Simulation summary

In experiments on AlCo2Ti (Fm-3m), the saturation moment per atom is 0.1875 μB (5 K, SQUID magnetometry). Within LDA, tetragonal AlCo2Ti (#123) is found to have a magnetic moment per atom of 0.11 μB per atom.
Ni22Ge7S4 (Cm) was studied in r2SCAN+rVV10 (remark: the magnetic order is undecided), where its magnetic moment per atom equals 0.02 μB per atom.
hexagonal manganese telluride (#194) was studied in PBEsol (remark: not the ground state), where its magnetic moment per atom equals 1.82 μB per atom.
Within r2SCAN, tetragonal Hf2Pd3Zr (#123) is found to have a magnetic moment per atom of 0.08 μB per atom.